monoclinic Ti2NiP [P21/m] by r2SCAN -> states at the Fermi level 0.61 per eV per atom
Sc2Cr3Ge4 [P21/c] by r2SCAN -> states at the Fermi level 0.50 per eV per atom
monoclinic NaCo2F6 [C2/m] by r2SCAN+U -> mean electron effective mass 16.00 m_e
tetragonal CaGaAl [P4/nmm] by r2SCAN -> resistivity times mean free path along worst axis 108 ×10⁻¹⁶ Ω m²
monoclinic SiF4 [C2/c] by rVV10 -> volume 13.9 Å³/atom; vs experiment: SiF4 (I-43m): volume = 15.83 Å³/atom (diffraction)
Ni6Pd8In [Fmmm], double counting: fixed, kelvin: 600 by PBEsol+DMFT at 600 K with a fixed double counting -> magnetic ions' share of the states at the poorer edge of the gap by DMFT, taken as 0 if there is no gap or a wide band sets it 0.00 %
rhombohedral AuIrS2 [R-3m], calculated at 600 K by r2SCAN -> lattice thermal conductivity within one 100 nm grain (a) 9.3 W/(m K), lattice thermal conductivity within one 100 nm grain (b) 9.3 W/(m K), lattice thermal conductivity within one 100 nm grain (c) 8.4 W/(m K)
orthorhombic Ga2Ge7 [Pmma] by r2SCAN -> net magnetic moment 0.00 μB/atom
tetragonal LaHf2Ir2 [I4/mmm] by PBEsol -> density of states within about 0.4 eV of the Fermi level 0.782 states/eV per atom
La2MgTe4 [I212121], no spin by r2SCAN+rVV10 -> volume 31.6 Å³/atom
monoclinic Cs4V2Se7 [C2/m] by r2SCAN+rVV10 -> volume 36.6 Å³/atom
hexagonal MgRhSn [P-62m] by r2SCAN -> states at the Fermi level per eV per atom of its element (Rh 4d) 0.52, states at the Fermi level per eV per atom of its element (Sn 5s) 0.066, states at the Fermi level per eV per atom of its element (Sn 5p) 0.44
tetragonal NbPd6Zn [P4/mmm] by r2SCAN -> states at the Fermi level 0.37 per eV per atom
monoclinic La2ScAl [P21/m] by r2SCAN -> field gradient Vzz (Sc) -1.46 ×10²¹ V/m², field gradient's asymmetry (Sc) 0.09, quadrupole coupling size (Sc) 7.77 MHz, highest NQR line (Sc) 1.66 MHz, field gradient Vzz (Al) 0.62 ×10²¹ V/m², field gradient's asymmetry (Al) 0.65
orthorhombic Mn2Pd5Cu [Cmmm] by r2SCAN -> shear modulus 55 GPa, Young's modulus 147 GPa
rhombohedral Mg2TeS [R3m] by r2SCAN + spin-orbit coupling -> undoped conductivity over relaxation time (900 K) 4.9e-05 ×10¹⁸ per Ω m s
rhombohedral Sr2Pt6SiB [R-3m] by r2SCAN -> formation energy -0.84 eV/atom
trigonal CsKRhF6 [P312] by HSE06 -> sizes of the largest moments within atomic spheres (Rh) 0.64 μB
Rb2CuTaSe4 [Fddd] by r2SCAN+rVV10 -> mean Bader charge (Rb) 0.82 e, mean Bader charge (Cu) 0.34 e, mean Bader charge (Ta) 1.75 e, mean Bader charge (Se) -0.94 e
orthorhombic BeGaI3 [Ama2] by r2SCAN+rVV10 -> mean Bader basin volume (Be) 2.8 Å³, mean Bader basin volume (Ga) 27.2 Å³, mean Bader basin volume (I) 47.7 Å³
orthorhombic V2Rh3Pd [Cmmm] by r2SCAN -> net magnetic moment 0.26 μB/atom
(11-20) hexagonal NaPO3NH3 surface [P63] by r2SCAN -> surface energy 0.59 J/m2
cuprite (Cu2O), N(O)–Na(Cu) by HSE06 -> transition level above valence band (0/-1) 1.17 eV, transition level below conduction band (0/-1) 0.86 eV
monoclinic C19H11NO2 [Pc] by r2SCAN+rVV10 -> electron density of states mass 7.5 m_e, effective density of conduction states at 300 K 5.2e+20 per cm³, distance to the next conduction band 0.00 eV, hole mass 3.2 m_e, hole density of states mass 2.7 m_e, effective density of valence states at 300 K 1.1e+20 per cm³